Simulation summary

compound  symmetry  system  theory  remark  result  lab value
La4InSnN  Cmcm  -  r²SCAN  -  energy above hull 65 meV/atom; cohesive energy 4.69 eV/atom; states at Fermi level 0.47 per eV per atom; unenhanced Sommerfeld coefficient 7.77 mJ/(mol K²); density 6.22 g/cm³; formation energy with spin-orbit coupling -0.957 eV/atom  -
Y4GaBi  C2/c  -  r²SCAN  -  energy above hull 85 meV/atom; cohesive energy 4.20 eV/atom; states at Fermi level 0.67 per eV per atom; unenhanced Sommerfeld coefficient 9.42 mJ/(mol K²); density 6.10 g/cm³; formation energy with spin-orbit coupling -0.580 eV/atom  -
Nb3Se  Pm-3n  -  PBEsol+DMFT  -  electronic heat capacity coefficient γ 5.436 mJ/(mol K²)  -
NbPd6Au  P4/mmm  -  r²SCAN  -  energy above hull 0.0 meV/atom; cohesive energy 4.64 eV/atom; states at Fermi level 0.49 per eV per atom; unenhanced Sommerfeld coefficient 9.20 mJ/(mol K²); density 12.49 g/cm³; formation energy with spin-orbit coupling -0.330 eV/atom  -
Ti2CuB2  Cmmm  -  PBEsol+DMFT  -  electronic heat capacity coefficient γ 5.010 mJ/(mol K²)  -
Mg2NiAu  Fm-3m  -  PET-OMAD-S (machine-learned potential)  -  lowest optical phonon at the zone centre (negative if imaginary) 94.38 cm⁻¹; mean linear thermal expansion coefficient at 300 K 19.41 10⁻⁶/K; mean Grüneisen parameter at 300 K 2.154; heat capacity at constant pressure at 300 K 96.20 J/(mol K); entropy at 298.15 K 140.36 J/(mol K)  -
ScZr4Cu  P4/mmm  -  r²SCAN  -  energy above hull 67 meV/atom; cohesive energy 5.14 eV/atom; states at Fermi level 0.99 per eV per atom; unenhanced Sommerfeld coefficient 13.92 mJ/(mol K²); density 6.07 g/cm³  -
amorphous Sb40Se34Te26  -  -  r2SCAN+rVV10  a learned potential made the glass  vibrational entropy at 300 K 5.74 k_B per atom; zero-point energy 19.3 meV/atom  -
Ni3Sb  I4/mmm  -  PBEsol+DMFT  -  electronic heat capacity coefficient γ 11.520 mJ/(mol K²)  -
Sc6C2NSe3  C2/m  -  r²SCAN  -  energy above hull 22 meV/atom; cohesive energy 5.89 eV/atom; states at Fermi level 0.22 per eV per atom; unenhanced Sommerfeld coefficient 6.4 mJ/(mol K²); density 4.72 g/cm³  -
Sr3Ag8Zn3  C2/m  -  r²SCAN  -  energy above hull 34 meV/atom; cohesive energy 2.55 eV/atom; states at Fermi level 0.38 per eV per atom; unenhanced Sommerfeld coefficient 12.6 mJ/(mol K²); density 7.20 g/cm³  -
Ti3GaC2  P63/mmc  -  r²SCAN  -  vibrational entropy (50 K) 6.0 J/(mol K); vibrational entropy (100 K) 24.0 J/(mol K); vibrational entropy (200 K) 69.0 J/(mol K); vibrational entropy (298 K) 109.2 J/(mol K); vibrational entropy (600 K) 198.6 J/(mol K); vibrational entropy (1000 K) 271.2 J/(mol K)  -
ScCu4Zn8  I4/mmm  -  r²SCAN  -  energy above hull 0.0 meV/atom; cohesive energy 2.61 eV/atom; states at Fermi level 0.40 per eV per atom; unenhanced Sommerfeld coefficient 12.3 mJ/(mol K²); density 7.61 g/cm³  -
PtTe  R-3m  -  r2SCAN+rVV10  -  energy above hull 0.0 meV/atom; cohesive energy 4.68 eV/atom; states at Fermi level 0.44 per eV per atom; unenhanced Sommerfeld coefficient 2.10 mJ/(mol K²); density 11.69 g/cm³; formation energy with spin-orbit coupling -0.340 eV/atom  Sommerfeld coefficient 3 mJ/(mol K²) (from 0.63 to 2.3 K, from the heat capacity, on a single crystal)
WMn2Ga (110)  Fm-3m  thickness t = 8.3 Å  PBEsol+DMFT  -  electronic heat capacity coefficient γ 45.04 mJ/(mol K²)  -
LaMg2Ag3  P4/mmm  -  r²SCAN  -  energy above hull 63 meV/atom; cohesive energy 2.86 eV/atom; states at Fermi level 0.51 per eV per atom; unenhanced Sommerfeld coefficient 7.20 mJ/(mol K²); density 6.80 g/cm³  -
Ta3Mn5Co3Zn  P3m1  -  PBEsol+DMFT  -  electronic heat capacity coefficient γ 45.82 mJ/(mol K²)  -
Sc3Hf  Pmm2  -  r²SCAN  -  energy above hull 44 meV/atom; cohesive energy 4.57 eV/atom; states at Fermi level 1.18 per eV per atom; unenhanced Sommerfeld coefficient 11.12 mJ/(mol K²); density 5.44 g/cm³; formation energy with spin-orbit coupling 0.039 eV/atom  -
SrAg  Pnma  -  r²SCAN  -  energy above hull 0.0 meV/atom; cohesive energy 2.62 eV/atom; states at Fermi level 0.52 per eV per atom; unenhanced Sommerfeld coefficient 2.46 mJ/(mol K²); density 5.14 g/cm³  SrAg (orthorhombic, Pnma): density 5.13 g/cm³ (X-ray diffraction)
BaSr2Sb2  P-3m1  -  r2SCAN+rVV10  -  vibrational entropy (50 K) 47.5 J/(mol K); vibrational entropy (100 K) 111.0 J/(mol K); vibrational entropy (200 K) 190.5 J/(mol K); vibrational entropy (298 K) 239.0 J/(mol K); vibrational entropy (600 K) 325.0 J/(mol K); vibrational entropy (1000 K) 388.5 J/(mol K)  -
B2 cobalt monosilicide (CoSi)  -  biaxially strained by -1.5% in the (001) plane  PBEsol+DMFT  -  electronic heat capacity coefficient γ 7.106 mJ/(mol K²)  unstrained CoSi (P213): Sommerfeld coefficient 1.3 mJ/(mol K²)
MoSi2-type Ti2Pd  -  -  PBEsol+DMFT  -  electronic heat capacity coefficient γ 5.064 mJ/(mol K²)  -
ordered Hf0.5Zr1.5BiSb  P3m1  -  r2SCAN+rVV10  -  energy above hull 58 meV/atom; cohesive energy 4.99 eV/atom; states at Fermi level 0.36 per eV per atom; unenhanced Sommerfeld coefficient 3.40 mJ/(mol K²); density 9.13 g/cm³; formation energy with spin-orbit coupling -0.569 eV/atom  -
beta1-NiZn  -  -  r²SCAN  -  vibrational entropy (50 K) 3.8 J/(mol K); vibrational entropy (100 K) 17.2 J/(mol K); vibrational entropy (200 K) 42.8 J/(mol K); vibrational entropy (298 K) 60.6 J/(mol K); vibrational entropy (600 K) 94.2 J/(mol K); vibrational entropy (1000 K) 119.4 J/(mol K)  -
Mg2Ti3  C2/m  -  PET-OMat, harmonic, at constant volume, on a structure that the potential relaxed and DFT didn't  -  harmonic heat capacity at 298 K by a learned potential 117.0 J/(mol K)  -
ScRh3B2  P6/mmm  applied [0001]–[1-100] shear of +4.5%  PBEsol+DMFT  -  electronic heat capacity coefficient γ 5.988 mJ/(mol K²)  -
ordered Ba0.25Ca0.75Mg  P4/mmm  -  r²SCAN  -  energy above hull 49 meV/atom; cohesive energy 1.94 eV/atom; states at Fermi level 0.86 per eV per atom; unenhanced Sommerfeld coefficient 4.04 mJ/(mol K²); density 2.17 g/cm³  -
ordered KLiSe0.75S0.25  I4mm  -  PET-OMAD-S (machine-learned potential)  -  mean linear thermal expansion coefficient at 300 K 27.99 10⁻⁶/K; mean Grüneisen parameter at 300 K 1.280; heat capacity at constant pressure at 300 K 71.40 J/(mol K); entropy at 298.15 K 100.11 J/(mol K)  -
Ta2Nb5  C2/m  -  r²SCAN  -  energy above hull 2 meV/atom; cohesive energy 6.87 eV/atom; states at Fermi level 1.32 per eV per atom; unenhanced Sommerfeld coefficient 21.84 mJ/(mol K²); density 10.87 g/cm³; formation energy with spin-orbit coupling -0.004 eV/atom  -
SrCdSi  P63/mmc  -  r²SCAN  -  energy above hull 0.0 meV/atom; cohesive energy 2.95 eV/atom; states at Fermi level 0.07 per eV per atom; unenhanced Sommerfeld coefficient 0.48 mJ/(mol K²); density 4.76 g/cm³  -
K3SmGa3B12S12I  P6322  -  r²SCAN  -  vibrational entropy (50 K) 112 J/(mol K); vibrational entropy (100 K) 262 J/(mol K); vibrational entropy (200 K) 522 J/(mol K); vibrational entropy (298 K) 726 J/(mol K); vibrational entropy (600 K) 1181 J/(mol K); vibrational entropy (1000 K) 1562 J/(mol K)  -
La3BiO  Pm-3m  -  r2SCAN+rVV10  -  energy above hull 98 meV/atom; cohesive energy 5.33 eV/atom; states at Fermi level 1.01 per eV per atom; unenhanced Sommerfeld coefficient 11.90 mJ/(mol K²); density 8.29 g/cm³; formation energy with spin-orbit coupling -1.693 eV/atom  -